First-principles data

Compound  Symmetry  System  measured  Method  Result
MoSe3TeTi  P3m1  P_{Se} (site 2 of 3), 1 out of 12  -  r2SCAN+rVV10  lattice constant a 3.463 Å; lattice constant c 12.98 Å; mean distance from the doped site to its 3 nearest neighbours 2.387 Å; change in volume per atom -0.602 %
GeO4Zn2  I41/amd  Si_{Ge}, 1 out of 4  -  r2SCAN  lattice constant a 5.868 Å; lattice constant c 8.299 Å; mean distance from the doped site to its 4 nearest neighbours 1.666 Å; change in volume per atom -1.678 %
Pt2ScSi2  P4/nmm  Ti_{Sc}, 1 out of 8  -  r2SCAN  lattice constant a 3.881 Å; lattice constant c 10.65 Å; mean distance from the doped site to its 16 nearest neighbours 3.143 Å; change in volume per atom -0.785 %
Pd6ScTi  P4/mmm  +2% equibiaxial strain in (001)  -  r2SCAN  lattice constant a 4.017 Å; lattice constant c 7.687 Å; density 9.793 g/cm³; mean distance to the nearest neighbour 2.757 Å; shortest distance from Ti to its first shell of neighbours 2.734 Å; longest distance from Ti to its first shell of neighbours 2.840 Å
BaPd3Ge  Imma  As substituting for Ge, 1 in 6  -  r2SCAN  lattice constant a 5.785 Å; lattice constant b 9.420 Å; lattice constant c 8.006 Å; mean distance from the doped site to its 6 nearest neighbours 2.504 Å; change in volume per atom 0.105 %
HfO8SiTi2  P2  -  -  r2SCAN  lattice constant a 4.525 Å; lattice constant b 5.428 Å; lattice constant c 4.883 Å
chalcopyrite CuInS2  -  Cr_{In}, 1 out of 8  -  r2SCAN  lattice constant a 5.516 Å; lattice constant c 10.97 Å; mean distance from the doped site to its 4 nearest neighbours 2.346 Å; change in volume per atom -1.622 %
A15 Nb3Al  Pm-3n  -  a = 5.187 Å (Cr3Si type)  vdW-DF-cx  lattice constant a 5.152 Å
pyrite-type CoSe2  -  -  a = 5.859 Å  revPBE+D3  lattice constant a 5.740 Å
PtTe  R-3m  Ta_{Pt}, 1 out of 14  -  r2SCAN+rVV10  lattice constant a 3.978 Å; lattice constant c 20.30 Å; mean distance from the doped site to its 6 nearest neighbours 2.692 Å; change in volume per atom 1.122 %
O4VY  C2/c  Na_{Y}, 1 out of 4  -  r2SCAN  lattice constant a 7.130 Å; lattice constant b 11.26 Å; lattice constant c 5.034 Å; mean distance from the doped site to its 8 nearest neighbours 2.461 Å; change in volume per atom 1.185 %
C6H4ClNO  P21  at 1 GPa  -  r2SCAN+D3(BJ)  lattice constant a 6.596 Å; lattice constant b 3.731 Å; lattice constant c 11.32 Å; density 1.743 g/cm³; mean distance to the nearest neighbour 1.200 Å; shortest distance from H to its first shell of neighbours 1.078 Å
stannite Cu2ZnSiTe4  I-42m  -  a = 5.98, c = 11.78 Å (tetragonal), density 5.77 g/cm³ (stannite, 300 K, X-ray)  HSE06  lattice constant a 5.987 Å; lattice constant c 11.96 Å; density 5.663 g/cm³; mean distance to the nearest neighbour 2.566 Å; shortest distance from Zn to its first shell of neighbours 2.684 Å; longest distance from Zn to its first shell of neighbours 2.684 Å
delta′-NNb  -  under 2.5 GPa pressure  NNb (hexagonal, P63/mmc) at ambient pressure: a = 2.968, c = 5.548 Å; NNb (phase not stated) at ambient pressure: density 8470 kg/m³  r2SCAN  lattice constant a 2.962 Å; lattice constant c 5.567 Å; density 8.394 g/cm³; mean distance to the nearest neighbour 2.205 Å; shortest distance from N to its first shell of neighbours 2.205 Å; longest distance from N to its first shell of neighbours 2.205 Å
Al3Ni2  Immm  +2% equibiaxial strain in (100)  unstrained Al3Ni2 (P-3m1): density 4.9 g/cm³  r2SCAN  lattice constant a 2.753 Å; lattice constant b 3.705 Å; lattice constant c 13.04 Å; density 4.953 g/cm³; mean distance to the nearest neighbour 2.453 Å; shortest distance from Al to its first shell of neighbours 2.444 Å
Ag4Al3  Immm  -  -  r2SCAN  lattice constant a 3.018 Å; lattice constant b 3.848 Å; lattice constant c 19.70 Å; density 7.439 g/cm³; mean distance to the nearest neighbour 2.758 Å; shortest distance between two atoms 2.729 Å
CdGeO3 perovskite  -  -  a = 5.261, b = 7.426, c = 5.211 Å (diffraction, on the paper's own axes)  r2SCAN  lattice constant a 5.279 Å; lattice constant b 7.446 Å; lattice constant c 5.225 Å
Mg2O3V  C2/m  -  -  PBEsol  lattice constant a 5.022 Å; lattice constant b 2.997 Å; lattice constant c 7.429 Å; density 4.382 g/cm³; mean distance to the nearest neighbour 2.071 Å; β of the conventional cell 90.43 °
MoNTa  P4/nmm  -2% [001] uniaxial strain  unstrained MoNTa (P4/nmm): a = 3.081, c = 7.8 Å (diffraction)  r2SCAN  lattice constant a 3.096 Å; lattice constant c 7.673 Å; density 13.14 g/cm³; mean distance to the nearest neighbour 2.175 Å; shortest distance from N to its first shell of neighbours 2.156 Å; longest distance from N to its first shell of neighbours 2.223 Å
AlGaMn4  Cmmm  -  -  r2SCAN  lattice constant a 3.930 Å; lattice constant b 8.807 Å; lattice constant c 3.930 Å; density 7.726 g/cm³; mean distance to the nearest neighbour 2.399 Å
Al4As4GaP  P1  S_{As} (site 4 of 4), 1 out of 12  -  r2SCAN  lattice constant a 3.969 Å; lattice constant b 5.623 Å; lattice constant c 10.50 Å; mean distance from the doped site to its 4 nearest neighbours 2.452 Å; change in volume per atom -1.045 %
ilmenite-type O3TiZn  -  +1.2% equibiaxial strain in (0001)  unstrained O3TiZn (R-3): density 5.12 g/cm³ (298 K); unstrained O3TiZn (ilmenite, R-3): a = 5.08, c = 13.933 Å  r2SCAN  lattice constant a 5.132 Å; lattice constant c 13.74 Å; density 5.127 g/cm³; mean distance to the nearest neighbour 1.911 Å; shortest distance from Zn to its first shell of neighbours 2.030 Å; longest distance from Zn to its first shell of neighbours 2.246 Å
GaLiSSe  I212121  -2% equibiaxial strain in (010)  -  HSE06  lattice constant a 5.541 Å; lattice constant b 5.894 Å; lattice constant c 10.37 Å; density 3.680 g/cm³; mean distance to the nearest neighbour 2.351 Å; longest distance from Ga to its first shell of neighbours 2.398 Å
PtZn3  Pmmn  Pd substituting for Pt, 1 in 8  -  r2SCAN  lattice constant a 4.368 Å; lattice constant b 5.327 Å; lattice constant c 4.817 Å; mean distance from the doped site to its 12 nearest neighbours 2.696 Å; change in volume per atom -0.174 %